Calculations on C8H10FN3O5 in P21 with r²SCAN+rVV10 shifted to the HSE06 gap yield a refractive index at 589 nm for light polarized along b of 1.61, a refractive index at 589 nm for light polarized at 39° to a of 1.62 and a n(589 nm) at 48° from c of 1.78. With r2SCAN, we obtain for the potassium metaborate (12$\bar{3}$2) surface in R$\bar{3}$c, rhombohedral an E$_{surf}$ of 0.43 J/m^2. With r2SCAN, we obtain for Nd3BiO6 in R-3 a density of 7.10 g/cm3 and an energy relative to the most stable decomposition products of 58 meV per atom. Calculations on the I$\bar{4}$2d CuInS$_2$(110)/I$\bar{4}$2d CuGaSe$_2$(110) interface with r²SCAN+rVV10 yield a valence band discontinuity ΔE$_v$ (positive if higher in CuInS$_2$) of -0.17 eV. With r²SCAN+rVV10, we obtain for C$_7$H$_6$HgI$_2$N$_2$ in P2$_1$/c, monoclinic an elastic constant C$_{44}$ of 4.6 GPa, an elastic constant C$_{55}$ of 3.3 GPa, an elastic constant C$_{66}$ of 6.3 GPa, an elastic constant C$_{15}$ of 0.3 GPa, an elastic constant C$_{25}$ of 2.8 GPa and an elastic constant C$_{35}$ of -2.4 GPa. Calculations on the point defect $\mathrm{La_{Sr}}$ in ordered Sr$_{0.5}$Ca$_{0.5}$O in I4$_1$/amd, tetragonal with r²SCAN with HSE06 band edges (remark: further charges may be stable) yield a trap level E$_t$ − E$_v$ (0/1+) of 5.00 eV and a donor ionization energy (0/1+) of 0.02 eV. With r2SCAN, we obtain for La$_2$MnRu$_2$ in Immm, orthorhombic a magnetic moment of 0.00 μ_B/atom. Calculations on Ag$_4$Ga in I$\bar{4}$2m, tetragonal with r2SCAN yield a V/N of 18.6 Å^3/atom. With r²SCAN+rVV10, we obtain for AmO$_2$(IO$_3$)$_2$ in P2$_1$/c, monoclinic a distance between the nearest americium and oxygen atoms of 1.73 Å and a distance between the nearest iodine and oxygen atoms of 1.80 Å. With HSE06, we obtain for Zr$_2$O$_2$SeS in P4/nmm, tetragonal a theoretical min. direct gap of 1.35 eV. With HSE06, we obtain for the Ba$_4$HfAs$_4$ (110) surface in P4$_2$/nmc, tetragonal (2 Ba termination above 2 As, from the bulk band edges) a surface EA of 1.91 eV. With r2SCAN, we obtain for Ac$_2$BiIrO$_8$ in P$\bar{1}$, triclinic a convex hull distance ΔE$_{hull}$ of 8 meV per atom, a cohesive energy (E$_{coh}$) of 5.39 eV atom⁻¹, a density of 8.33 g/cm3 and a DFT+SOC formation energy of -2.095 eV atom⁻¹. With r2SCAN, we obtain for SrZn2AsP in P21/m a theoretical electronic band gap of 0.88 eV. With HSE06, we obtain for Cs$_2$AgAmCl$_6$ in Fm$\bar{3}$m, cubic a theoretical electronic band gap of 2.45 eV. With r2SCAN, we obtain for strontium yttrium tantalate in P2$_1$/c, monoclinic a formation energy of -3.47 eV atom⁻¹. Calculations on GdNi in Cmcm, orthorhombic with r2SCAN yield a shear modulus of elasticity of 21.0 GPa, a Young's modulus (Y) of 57.7 GPa, a Poisson ratio (ν) of 0.37, a density of 8.81 g/cm3, a B of 73.7 GPa and a universal anisotropic index of 0.58. Measurements on GdNi (Cmcm) find a density of 8705 kg/m³ (CrB type, polycrystal). Calculations on NH$_4$VBr$_3$ in P6$_3$, hexagonal with r²SCAN+U+rVV10 yield a magnetic moment of 0.00 μ_B/atom. With HSE06, we obtain for Sb4O5Br2 in P21/c a theoretical min. direct gap of 3.73 eV, a theoretical band gap including spin-orbit coupling of 3.12 eV and a theoretical direct gap E$_g$,dir with spin-orbit coupling included of 3.61 eV. When it is measured, the band gap is 3.4 eV (powder, UV-vis absorption edge). Calculations on HfRuPtZn in F-43m with r2SCAN yield a critical temperature T$_c$ (Coulomb pseudopotential μ* = 0.10) of 0.00 K and a critical temperature T$_c$ (Coulomb pseudopotential μ* = 0.16) of 0.00 K. Calculations on Cu2NiTaO6 in P1 with r²SCAN+U yield a formation energy of -1.60 eV atom⁻¹. With r²SCAN+U, we obtain for vanadyl difluoride in P1, triclinic a formation energy of -2.85 eV atom⁻¹. Calculations on Co$_2$PdPt in Cmmm, orthorhombic with r²SCAN + spin-orbit coupling yield an orbital magnetic moment of cobalt with spins along the b axis of 0.096 Bohr magnetons. Calculations on the point defect $\mathrm{S_{F}}$ in SrCuSF in P4/nmm, tetragonal with r²SCAN with HSE06 band edges (remark: further charges may be stable) yield a 0–0 transition energy for electron capture starting from charge state 0 of 2.56 eV. With r²SCAN+rVV10, we obtain for cubic cesium zirconium iodide a convex hull distance ΔE$_{hull}$ of 0.0 meV per atom, a cohesive energy (E$_{coh}$) of 3.28 eV atom⁻¹, a density of 4.76 g/cm3 and a DFT+SOC formation energy of -1.458 eV atom⁻¹.